DFT results

crystal & space group & functional & remark & volume [Å³/atom] & expt. \\
\hline
CsThSe2Cl & P21/m & r2SCAN+rVV10 & - & 37.2 & - \\
Mn2Fe7 & P-3m1 & r²SCAN & - & 12.5 & - \\
Cd9Sb4As2 & C2/m & HSE06+D3 & - & 25.7 & - \\
TaPt2 & Cmcm & SevenNet-l3i5 (machine-learned potential) & doubtful & 16.5 & volume = 15.90 Å³/atom (diffraction) \\